Calculated properties

Compound; Space group; System; Method; Remark; Highest zone-center phonon frequency [cm-1]; experimental value
W₂RuPt; I4/mmm, no. 139; -; DFT (PBEsol); without LO-TO splitting; 233; -
KYRuH6; F-43m; -; MACE-MPA-0 (machine-learned potential); without LO-TO splitting; 1748; -
zinc blende CdS; -; -; r2SCAN meta-GGA; without LO-TO splitting; 228; CdS (F-43m): highest zone-centre phonon 246 cm⁻¹ (film, 4.1 nm, 100 K, in situ resonant Raman)
PbHg₃Te₄; P4̄3m, no. 215; -; DFT (PBEsol); without LO-TO splitting; 121; -
ordered Hf₀.₅Zr₀.₅Si; P4/mmm, no. 123; +2% [100] uniaxial strain; SevenNet-l3i5 (machine-learned potential); without LO-TO splitting; 374; -
NaLuO₂; P6₃/mmc, no. 194; +2% [11̄00] uniaxial strain; DFT (PBEsol); without LO-TO splitting; 498; -
Pt₆In₂N; Fm3̄m, no. 225; -; SOGGA; without LO-TO splitting; 423; -
HgV₂O₆; Amm2, no. 38; -; SevenNet-l3i5+D3(BJ) (machine-learned potential); without LO-TO splitting; 1000; -